TaLi₃O₄ (space group I4̄3m) | r²SCAN | density: 5.95 g/cm³ | energy above competing phases: -25 meV/atom | cohesive energy: 5.72 eV/atom
B2AsSb (space group P-4m2), +3% biaxial strain in the (100) plane | HSE06@PBE | computed band gap: 1.16 eV
AlAgTi (space group I4mm) | r²SCAN | energy of formation: -0.22 eV/atom
Ti₂HfN₃I₃ (space group Pmmn) | HSE06 | computed least direct gap: 1.15 eV
LuNbO4 (space group I41/amd) | HSE06 | volume: 14.1 Å³/atom
Na₄P₂S₆ (space group C2/m) | r²SCAN | computed band gap: 3.20 eV
Cs₅BrCl₄ (space group Cmm2) | PBE | net moment: 0.00 μB/atom
Pb₆Cr₂Mo (space group C222) | r²SCAN (remark: not the ground state) | density of states within about 0.2 eV of the Fermi level: 0.736 states/eV per atom | spin polarisation near the Fermi level: 23.93 % | largest spin moment on one atom: 4.104 μB
HgPO3Br (space group P21) | r2SCAN+rVV10 | energy of formation: -1.57 eV/atom
Mn2SnS4 (space group Cmmm), transition: Néel | r2SCAN linear response, Monte Carlo | Néel temperature by linear response: 182 K; vs lab value: Néel temperature 152 K (by magnetic measurements)
WScC₂ (space group P6₃/m) | PBEsol | shear modulus: 151 GPa | Young's modulus: 380 GPa
Ga₂CoLi (space group Fm3̄m) | r²SCAN | energy of formation: -0.23 eV/atom
PtHfSi (space group Pnma), (001) in-plane biaxial strain of +1% | PBEsol | lowest optical phonon at the zone centre (negative if imaginary): 72.28 cm⁻¹
OsNiLa₂Si₆ (space group P4mm) | r2SCAN with spin-orbit coupling | mean spin splitting at the Fermi level in r2SCAN: 59 meV
ScTi2N2 (space group Immm) | r²SCAN | phonon-limited resistivity at 300 K: 26.7 μΩ cm
WSCl₄ (space group P1̄) | HSE06 | computed band gap: 2.77 eV
AgZrIO6 (space group P312) | DD-r2SCANH with spin-orbit coupling | computed band gap: 3.28 eV
Ir₄Sr₃Ge₄ (space group I4̄3m) | r²SCAN | energy of formation: -0.71 eV/atom
VZrN (space group P4/nmm) | PBEsol | volume: 12.5 Å³/atom
SeBr₂ (space group Pnn2) | r2SCAN+D4 | net moment: 0.00 μB/atom
CdScGe (space group P6₃mc) | SevenNet-l3i5 (machine-learned potential) | lowest optical phonon at the zone centre (negative if imaginary): 86.03 cm⁻¹
RhGdAs (space group Pnma) | r²SCAN | net moment: 0.00 μB/atom
LiCuZrS3 (space group Cmc21) | r2SCAN+rVV10 | energy above competing phases: 10 meV/atom
ZrNa₂Cl₆ (space group Pnnm) | r²SCAN | density: 2.46 g/cm³ | energy above competing phases: 9 meV/atom | cohesive energy: 3.86 eV/atom; vs lab value: ZrNa2Cl6 (P-3m1): density 2.43 g/cm³ (298 K)